Computed values

r2SCAN+rVV10 gives O$_{4}$SZn [#63] a STH binding energy of 0.55 eV and a hole polaron level depth (ε$_{pol}$ − E$_{VBM}$) of 1.98 eV. PBE gives Ca$_{3}$N$_{3}$V [#63] a calculated lowest direct bandgap of 0.99 eV. HSE06 predicts that Br$_{5}$I$_{2}$LaRa$_{2}$ [#11] has a calculated lowest direct bandgap of 4.29 eV. r2SCAN+D3(BJ) gives a nanosheet of CdCl$_{2}$ [#166] (2 layers) a cleaving energy of 0.20 J/m2. PBE predicts that As$_{2}$NpRh$_{2}$ [#129] has a D$_{calc}$ of 10.91 g/cc, an energy above the lowest-energy combination of other phases of -26 meV per atom, an E$_{coh}$ per atom of 5.09 eV per atom and a DOS at the Fermi level of 1.01 per eV per atom. In experiments on InN (P63mc), the Vickers hardness is 11.2 GPa and the Debye temperature is 660 K (wurtzite, calorimetric, calorimetry). In experiments on InN (P63mc), the C44 is 55 GPa (film, grazing-incidence inelastic x-ray scattering). PBEsol gives wurtzite InN [#186] an elastic constant C$_{44}$ of 47.59 GPa, a Hill-averaged Poisson ratio of 0.324, an empirically estimated Vickers hardness of 8.096 GPa, a polycrystalline longitudinal sound velocity of 5.469 km/s, a transverse acoustic velocity v$_{T}$ in polycrystalline form of 2.790 km/s and a Debye characteristic temperature from elastic data of 373.0 K. r2SCAN gives CuLi$_{2}$O$_{4}$Si [#121] a cell volume per atom of 10.0 Å^3/atom. In the lab, BaBe2Si2O7 (barylite, Pna21) shows a density of 4.046 g/cm³. r2SCAN predicts that BaBe2Si2O7 [Fmm2] has a D$_{calc}$ of 4.01 g/cc, an energy above the lowest-energy combination of other phases of 77 meV per atom and an E$_{coh}$ per atom of 6.32 eV per atom. r2SCAN+U predicts that Co$_{2}$F$_{8}$Na [#2] has a heat of formation of -2.12 eV per atom. AM05 gives CuAu-ordered GaInP$_{2}$ [#115] (+2% biaxial strain in the (001) plane, other dimensions held) an orientationally averaged effective hole mass (harmonic average) of 0.143 m_0, a ΔE vs. the undeformed cell of 8.558 meV per atom and a mean in-plane stress σ$_{∥}$ (positive = tensile) of 2.961 GPa. When CdGa2S4 (I-4) is measured, the smallest direct gap is 3.44 eV (direct, optical absorption). LDA gives defect chalcopyrite CdGa$_{2}$S$_{4}$ a calculated minimum vertical band gap of 2.136 eV. HSEsol gives AsIn$_{2}$P [#198] a calculated VBM–CBM gap of 0.00 eV.